Computed values

TaIr2Zn (I4/mmm, #139) was studied in r2SCAN, where its imaginary part of the interband dielectric function at 0.5 eV equals 3.5, its imaginary part of the interband dielectric function at 0.75 eV equals 4.7, its imaginary part of the interband dielectric function at 1 eV equals 6.8, its imaginary part of the interband dielectric function at 1.25 eV equals 10, its imaginary part of the interband dielectric function at 1.5 eV equals 13 and its imaginary part of the interband dielectric function at 2 eV equals 18.
CeRu2P2 (I4/mmm) was studied in r2SCAN, where its imaginary part of the interband dielectric function at 0.5 eV equals 31, its imaginary part of the interband dielectric function at 0.75 eV equals 28, its imaginary part of the interband dielectric function at 1 eV equals 35, its imaginary part of the interband dielectric function at 1.25 eV equals 24, its imaginary part of the interband dielectric function at 1.5 eV equals 23 and its imaginary part of the interband dielectric function at 2 eV equals 20.
Within r2SCAN, Ti5Mn4Ag (P4/mmm, #123) is found to have a μ_0M_s of 0.17 T and a spin polarization ratio at the Fermi level of -47 %.
chalcopyrite AgAlSe2 (I-42d) was studied in r2SCAN, where its bulk modulus K equals 59 GPa.
Y2SnS (R-3m, #166) was studied in r2SCAN, where its calculated energy gap including spin-orbit interaction equals 0.00 eV.
BeP2 (P41212, #92) was studied in r2SCAN (remark: signs depend on the cell's orientation), where its electronic part of the linear electro-optic coefficient r41 equals 0.00 pm/V.
Within r2SCAN, a (001)-oriented Ni3Be2 surface (I4/mmm, #139) is found to have an adsorption energy of intact H2O (r²SCAN) of -0.55 eV.
CrRh3O6 (P2/c, #13) was studied in r²SCAN+U, where its calculated electronic band gap equals 1.0 eV.
Mn3C (P6322) was studied in r2SCAN, where its average Bader volume of Mn equals 12.1 Å³ and its average Bader volume of C equals 10.5 Å³.
Within r²SCAN+rVV10, Bi2Al4O9 (100) on MgAl2O4 (110) is found to have an ideal work of separation of 1.31 J/m2, a shortest distance across the interface of 1.82 Å and an interfacial dipole energy of -1.28 eV.
Within PBEsol, a (010)-cut slab of BaSr2FeO5 (~12 Å thick, indexed on the ordered crystal's axes, outermost O replaced by Se) is found to have a net spin moment of 0.4 μ_B/atom.
Within r2SCAN, Hf3Au2Zn4 (C2/m) is found to have a 5d-projected electron count per Hf site in the occupied bands of 3.5, a DOS-weighted average of E − E_F over occupied Hf 5d states of -2.36 eV, a 5d-projected electron count per Au site in the occupied bands of 9.5, a DOS-weighted average of E − E_F over occupied Au 5d states of -5.43 eV, a 3d-projected electron count per Zn site in the occupied bands of 9.9 and a DOS-weighted average of E − E_F over occupied Zn 3d states of -7.53 eV.
Within r2SCAN, Zr5NbFe4 (P4/mmm, #123) is found to have a volume per atom of 17 Å³/atom.
Within HSE06, NaMg2VF8 (Cmmm, #65) is found to have a calculated electronic band gap of 3.6 eV.
Within r²SCAN+rVV10, UCl4F (I4/m, #87) is found to have a volume per atom of 27 Å³/atom.
N-type carriers in triclinic ZnMoO4 was studied in r²SCAN with spin–orbit coupling (remark: The electrons are so heavy that they may hop rather than move in bands, which the calculation assumes), where its Seebeck coefficient at 600 K and a carrier concentration of 1e+18 cm⁻³ equals -732 μV/K, its Seebeck coefficient at 600 K and a carrier concentration of 1e+19 cm⁻³ equals -534 μV/K, its Seebeck coefficient at 600 K and a carrier concentration of 1e+20 cm⁻³ equals -336 μV/K and its Seebeck coefficient at 600 K and a carrier concentration of 1e+21 cm⁻³ equals -138 μV/K.
Within AMSET without the carriers' screening of phonons (r²SCAN's bands fitted to HSE06's, with spin-orbit coupling), Mo3Sb5Te2 (I4/mmm, #139) (temperature: 600, bands: hse06, carriers: holes, doping: 19) is found to have a hole mobility at 600 K (AMSET) of 34 cm2/V·s, an AMSET hole mobility along the second-best axis at 600 K of 29 cm2/V·s, a POP share of the total hole scattering rate at 600 K (pure crystal) of 99 %, a 1/τ_POP (holes, pure crystal, 600 K) of 47.7 per ps, an AMSET carrier mobility at a p-type doping level of 10¹⁹ cm⁻³ and T = 600 K of 30 cm2/V·s and a p-type conductivity at p = 10¹⁹ cm⁻³ and 600 K (AMSET) of 48 S/cm.
In4NSb3 (R3m, #160) was studied in PBEsol, where its volume per atom equals 29 Å³/atom.
Within r2SCAN, YPtIn (P-62m, #189) is found to have a temperature coefficient of resistivity at room temperature of 0.35 % per K, a 77 K resistivity of 8.4 μΩ-cm, a 8 nm wire resistivity at room temperature along the best of three axes of 30 μΩ-cm, a 300 K current-weighted mean free path of conduction electrons of 4.6 nm, a Drude relaxation time at room temperature of 7.1 fs and an electronic heat conductivity λ_e at room temperature by the Wiedemann–Franz–Lorenz law of 17 W m-1 K-1.
VAg (Pmma, #51) was studied in WC, where its calculated electronic band gap equals 0.0 eV.
Within r²SCAN+U, WSi2O6 (C2/c, #15) (remark: One compound that might be among its lowest competing phases, W8O21 (from the Materials Project, space group Pbam, with 116 atoms in its primitive cell), went uncalculated, so the energy above the hull may be too low) is found to have an E_hull of 84 meV atom⁻¹.
Within r2SCAN, La2Au7Al12 (P-3, #147) is found to have a hyperbolic bandwidth of 0.00 eV and a mean imaginary part of the interband dielectric function from 800 to 2500 nm of 38.
Within r2SCAN, monoclinic Ag3VO4 is found to have a mean Bader effective charge Q_B of Ag of 0.66 e, a mean Bader effective charge Q_B of V of 2.21 e and a mean Bader effective charge Q_B of O of -1.05 e.
Within r2SCAN, CuSi2P3 (Cc, #9) is found to have a shear modulus of elasticity of 66.3 GPa, a Young's modulus of 164 GPa, a Poisson's ratio σ of 0.24, a mass density of 3.30 g/cm^3, a B of 105 GPa and a universal elastic anisotropy index of 0.43.
Within r²SCAN+rVV10, Mg2HgTe3 (Cc) is found to have an rms displacement u_rms of Mg along [100] at T = 298 K of 0.150 Å, an rms displacement u_rms of Mg along [010] at T = 298 K of 0.150 Å, a √⟨u_c²⟩ of Mg at 298 K of 0.154 Å, an rms displacement u_rms of Hg along [100] at T = 298 K of 0.186 Å, an rms displacement u_rms of Hg along [010] at T = 298 K of 0.186 Å and a √⟨u_c²⟩ of Hg at 298 K of 0.190 Å.
Within PET-OMAD-S (machine-learned potential), RbKPdH2 (I4mm, #107) is found to have a single-crystal elastic constant C44 of 4.99 GPa, a Poisson's ratio ν_H in the Hill approximation of 0.298, a v_L (polycrystal) of 2.696 km s⁻¹, a S-wave velocity of the polycrystalline material of 1.446 km s⁻¹ and a Debye temperature from elastic constants of 172.5 K.
YScCu2Sn2 (P3m1) was studied in r2SCAN, where its N(E_F) including spin-orbit coupling equals 0.14 per eV per atom.
Within HSE06, Sr5CaSi2O10 (P4cc) is found to have a calculated electronic band gap of 5.3 eV.
Within r²SCAN+U, a (0001)-oriented kutnohorite CaMn(CO3)2 surface (terminated by half a plane of Mn over CO3, from the bulk band edges) is found to have a surface EA of 0.8 eV.
Measurements on Sc3In (P63/mmc) find a saturation moment per atom of 0.038 μB (approximate). Sc3In (Pm-3m, #221) was studied in r2SCAN, where its net spin moment equals 0.5 μ_B/atom.
Ba2RhZnN (P21/m, #11) was studied in r²SCAN+rVV10, where its Fermi-level density of states equals 0.21 per eV per atom.
Within r2SCAN, PbHgTi2O6 (C2/c, #15) is found to have a minimum titanium–oxygen bond distance d_min of 1.79 Å, a minimum mercury–oxygen bond distance d_min of 2.02 Å and a minimum lead–oxygen bond distance d_min of 2.38 Å.